formula, method, mean atomic volume [Å^3/atom], expt.
rhombohedral GaF3, r2SCAN, 12, "volume = 11.77 Å³/atom (293 K, diffraction)"